{"compound": "Bi₂LaBaS₆", "space_group": "P2₁/c", "method": "r²SCAN + SOC", "valence-band spin splitting Δ_v [meV]": 0.00, "coefficient α of the SOC-induced valence-band spin splitting [eV Å]": 0.00, "magnitude of the conduction-band spin splitting [meV]": 0.00, "CB spin-splitting coefficient α [eV Å]": 0.00}
{"compound": "SnPdS₄", "space_group": "C2/m", "method": "r²SCAN+rVV10", "mean atomic volume [Å³ per atom]": 20.6}
{"compound": "Y5GaGe3", "space_group": "Cm", "method": "optB88-vdW", "calculated VBM–CBM gap [eV]": 0.00}
{"compound": "ordered Zr₀.₅Ti₀.₅S₂Br₂", "space_group": "C2", "method": "MACE-MPA-0+D3(BJ) (machine-learned potential)", "mean atomic volume [Å³ per atom]": 24.7}
{"compound": "Zr₁₂Li₂O₂₅", "space_group": "P1", "method": "hybrid DFT (HSE06)", "net magnetic moment μ [μB per atom]": 0.00}
{"compound": "FeCo", "space_group": "Cm", "method": "r²SCAN + SOC", "magnetocrystalline anisotropy coefficient [MJ/m³]": 0.28, "magnetic anisotropy energy (MAE) [meV per magnetic atom]": 0.020, "anisotropy field [T]": 0.30, "dimensionless magnetic hardness (κ)": 0.25, "theoretical maximum energy product [kJ/m³]": 496, "net spin magnetization [T]": 2.40, "observed": "Fe0.5Co0.5 (alloy): magnetic anisotropy constant -0.0068 MJ/m³ (293 K, K1); FeCo (phase not stated): saturation magnetisation 2.45 T (293 K, Permendur, nominal 50% Co 50% Fe)"}
{"compound": "Rb2AgPu3O12", "space_group": "R-3m", "method": "r²SCAN+U", "mean Bader effective charge Q_B of Rb [e]": 0.93, "mean Bader effective charge Q_B of Ag [e]": 0.83, "mean Bader effective charge Q_B of Pu [e]": 2.79, "mean Bader effective charge Q_B of O [e]": -0.92}
{"compound": "Cd₂CuIr₄Mn", "space_group": "P4/mmm", "method": "PBEsol+DMFT", "largest persistent d-electron local moment in the paramagnet [μ_B]": 3.359, "maximum equal-time d-shell moment [μ_B]": 3.564}
{"compound": "GaAu₂SrGe", "space_group": "P4/nmm", "method": "DFT (r2SCAN)", "mean atomic volume [Å³ per atom]": 21.3}
{"compound": "Ca3Ge(SO4)2(OH)6·3H2O", "space_group": "P63/mmc", "method": "DFT (r2SCAN)", "calculated smallest direct gap [eV]": 5.54}
{"compound": "Ni₈VZr₇As₈", "space_group": "Pm", "method": "DFT (r2SCAN)", "net magnetic moment μ [μB per atom]": 0.00}
{"compound": "Bi₂OS₂", "space_group": "P4/nmm", "system": "(001) in-plane biaxial strain of +3%", "method": "DSH+SOC", "calculated minimum direct band gap [eV]": 0.730, "observed": "Bi2OS2 (P4/nmm): optical gap 0.99 eV (from a Tauc plot that assumes a direct transition, at an unstated temperature, by diffuse reflectance, on a powder)"}
{"compound": "P63/mmc C(0001) on P63/m Si3N4(10-10)", "method": "r²SCAN+rVV10", "remark": "this method failed a lab check: work of separation", "work per unit area to separate the interface into two free surfaces [J/m2]": 0.439}
{"compound": "PaInLiCl₆", "space_group": "P3̄1c", "method": "hybrid DFT (HSE06)", "calculated VBM–CBM gap [eV]": 3.35}
{"compound": "ScRhCuIn", "space_group": "F-43m", "method": "DFT (r2SCAN)", "ω_p [eV]": 5.59, "square root of the mean-square Fermi velocity [×10⁵ m/s]": 6.07, "ρλ [×10⁻¹⁶ Ω m²]": 9.67}
{"compound": "KGdNb6Cl18", "space_group": "R3", "method": "r²SCAN+rVV10", "nearest-neighbour bond length d(Nb–Cl) [Å]": 2.44, "nearest-neighbour bond length d(Gd–Cl) [Å]": 2.65, "nearest-neighbour bond length d(K–Cl) [Å]": 3.40}
{"compound": "CdNa₆Br₆Cl₂", "space_group": "Fm3̄m", "method": "r²SCAN+rVV10", "mean atomic volume [Å³ per atom]": 25.8}
{"compound": "Au₃NiSc₄", "space_group": "P4/mmm", "method": "DFT (r2SCAN)", "L*": 64, "a* value": 8, "b*": 4, "C* (CIELAB color)": 9}
{"compound": "Nb5VRu2", "space_group": "I4/mmm", "method": "DFT (r2SCAN)", "enthalpy of formation [eV per atom]": -0.24}
{"compound": "beta-silicon nitride", "system": "carbon substituting for nitrogen paired with an interstitial hydrogen atom", "method": "hybrid DFT (HSE06)", "E_bind for E_F at the VBM (positive means attraction) [eV]": -0.85, "E_bind for E_F at midgap (positive means attraction) [eV]": 2.19, "E_bind for E_F at the CBM (positive means attraction) [eV]": -0.34, "E_bind for neutral defects (positive means attraction) [eV]": 4.10}
{"compound": "Eu2H3Cl", "space_group": "P-3m1", "system": "at 300 K", "method": "DFT (r2SCAN)", "lattice thermal conductivity κ_L in the a direction [W m-1 K-1]": 3.3, "κ_lat (b axis) [W m-1 K-1]": 3.3, "c-axis lattice thermal conductivity [W m-1 K-1]": 2.1}
{"compound": "ordered Ga₀.₅Al₀.₅Sb", "space_group": "P4̄m2", "system": "holes", "method": "HSE06 + SOC", "Seebeck coefficient at 600 K and a carrier concentration of 1e+18 cm⁻³ [μV K⁻¹]": 507, "Seebeck coefficient at 600 K and a carrier concentration of 1e+19 cm⁻³ [μV K⁻¹]": 312, "Seebeck coefficient at 600 K and a carrier concentration of 1e+20 cm⁻³ [μV K⁻¹]": 141, "Seebeck coefficient at 600 K and a carrier concentration of 1e+21 cm⁻³ [μV K⁻¹]": 53}
{"compound": "orthorhombic calcium titanium oxide", "system": "fluorine substituting for oxygen, 4c (0.48, 0.25, 0.58)", "method": "r²SCAN with HSE06 band edges", "remark": "further charges may be stable; By its imaginary polar vibration the perfect crystal would distort at 0 K, and these numbers are for the undistorted form", "(0/+1) donor level above the valence band [eV]": 3.92, "(0/+1) donor level below the conduction band [eV]": 0.00}
{"compound": "Cd₄Al₂Sr₃", "space_group": "C2/m", "system": "constrained to the Sr₃Al₂Sn₄ lattice", "method": "HISS", "D(E) averaged from about 0.2 eV below to about 0.2 eV above E_F [states/eV per atom]": 0.396}